## C$_{22}$H$_{12}$S [P2$_{1}$, monoclinic]
HSE06 hybrid DFT results
theoretical lowest direct bandgap: 2.60 eV
bandgap calculated with spin–orbit coupling (SOC): 2.49 eV

## BaAu$_{2}$O$_{4}$ [I4$_{1}$/a, tetragonal]
r2SCAN meta-GGA results
constant-volume specific heat capacity at 298 K: 0.234 J/g·K

## L12 LiAl$_{3}$
r2SCAN meta-GGA results
avg. Bader charge (Li): 0.85 e
avg. Bader charge (Al): -0.28 e

## LuZr$_{3}$ [Pmm2, orthorhombic]
rMS-RPBEl results
remark: doubtful: the average over energy may be far from the value at the Fermi level itself, and can even change the other way
density of states within about 0.2 eV of the Fermi energy: 0.871 states/eV per atom
average Fermi velocity: 2.605 10⁵ m/s

## NiSe2 [R-3m], on the lattice of NiS2
rVV10 results
average nearest-neighbor distance: 2.359 Å
average distance from the Se site to its 3 nearest neighbors: 2.359 Å

## AuCu4Mg4 [I4/mmm]
DFT (PBEsol) results
average volume per atom: 15.2 A^3/atom

## BaCaHf$_{2}$O$_{6}$ [I4mm, tetragonal]
HSE06 hybrid DFT results
theoretical lowest direct bandgap: 5.32 eV

## C$_{26}$H$_{24}$Cl$_{2}$N$_{8}$NiO$_{10}$S$_{2}$ [P$\bar{1}$, triclinic]
r2SCAN+rVV10 results
energy separation to the next valence band of the same spin: 0.32 eV
energy offset to the valence-band maximum of the other spin channel: 0.41 eV

## BaRuIrAs$_{2}$, (100) film, about 8 Å thick
r2SCAN meta-GGA results
density of states within about 0.2 eV of the Fermi energy: 0.554 states/eV per atom

## Ca2Pd6Sb [C2/m]
r2SCAN meta-GGA results
interband contribution to ε$_{2}$ at 3 eV: 9.6
interband contribution to ε$_{2}$ at 5 eV: 5.0

## LiHoP4O12 [C2/c], at 300 K
r2SCAN meta-GGA results
lattice thermal conductivity along the a axis: 3.1 W m-1 K-1
lattice thermal conductivity along [010]: 2.6 W m-1 K-1
lattice thermal conductivity along the c axis: 2.7 W m-1 K-1

## Rb$_{2}$MnSe$_{2}$ [Ibam, orthorhombic]
r2SCAN+rVV10 and HSE06 results
static relative permittivity: 6.8

## Pa2SnS6 [C2/c]
r2SCAN+rVV10 results
K/G: 2.37
longitudinal speed of sound: 2.59 km/s
transverse wave speed c$_{T}$: 1.34 km/s
v$_{m}$: 1.51 km/s
T$_{D}$: 147 K
κ$_{min}$: 0.32 W m-1 K-1

## MgAl$_{2}$Te$_{2}$Se$_{2}$ [P1, triclinic]
r2SCAN and r2SCAN+rVV10 results
static relative permittivity: 8.1

## Sc$_{3}$Pd$_{4}$Ge$_{4}$ [Immm, orthorhombic]
r2SCAN meta-GGA results
Sc 3d orbital occupancy per atom: 1.8
occupied Sc 3d band center relative to the Fermi level: -2.12 eV
Pd 4d orbital occupancy per atom: 9.2
occupied Pd 4d band center relative to the Fermi level: -3.83 eV
Ge 4s orbital occupancy per atom: 1.4
occupied Ge 4s band center relative to the Fermi level: -9.23 eV

## NaAc$_{2}$OsO$_{6}$ [P2$_{1}$/c, monoclinic]
r2SCAN meta-GGA results
net spin moment: 0.00 μ_B/atom

## In$_{2}$Se$_{2.889}$O$_{0.111}$ [P6$_{1}$, hexagonal], random alloy
r2SCAN+rVV10 results
average volume per atom: 28.4 A^3/atom

## NaInW$_{2}$O$_{8}$ [P2/c, monoclinic], at 600 K
r2SCAN meta-GGA results
median group velocity of heat-carrying phonons along the direction of highest thermal conductivity: 1.7 km/s
τ$_{median}$ of heat carriers along the axis of largest κ: 3.4 ps

## BiInSe$_{3}$ [Cmc2$_{1}$, orthorhombic]
r2SCAN+rVV10 results
average volume per atom: 28.0 A^3/atom

## MgHgO$_{2}$ [R$\bar{3}$m, rhombohedral]
r2SCAN+rVV10 results
elastic shear modulus: 27 GPa
E-modulus: 76 GPa

## Ba$_{3}$BN$_{3}$ [P4/mmm, tetragonal], electrons
r2SCAN with spin–orbit coupling results
remark: The undoped crystal's own electrons and holes change the coefficient by 10 μV/K or more up to 10¹⁹ per cm³ at 900 K, and the second set's often at heavier doping and lower temperature too. Those values hang on the gap, and on giving electrons and holes the same relaxation time. r2SCAN usually makes a gap too narrow. HSE06 gives these bands a gap of 1.31 eV
(PF/τ)_max (300 K, abs(S) ≥ 100 μV/K): 3.6 ×10¹⁰ W/(m K² s)
(PF/τ)_max (600 K, abs(S) ≥ 100 μV/K): 11 ×10¹⁰ W/(m K² s)

## BaAg$_{2}$VSe$_{3}$S(100) [P1, triclinic], terminated by half a plane of Ba, with Se beneath and, on the other side, terminated by half a plane of Ba, with S beneath
r2SCAN+rVV10 results
mean surface energy γ: 0.55 J m⁻²
mean surface stress (f$_{xx}$ + f$_{yy}$)/2 (tension positive): 0.1 N/m

## W
revPBE+D3 results
lattice parameter a: 3.149 Å
measured: a = 3.165 Å (powder, X-ray diffraction standard value)

## Y$_{2}$RuIn$_{3}$ [P6$_{3}$/mmc, hexagonal]
r2SCAN meta-GGA results
lattice parameter a: 5.822 Å
cell length c: 9.178 Å
mass density: 7.682 g/cm^3
average nearest-neighbor distance: 2.975 Å
shortest interatomic distance d$_{min}$: 2.835 Å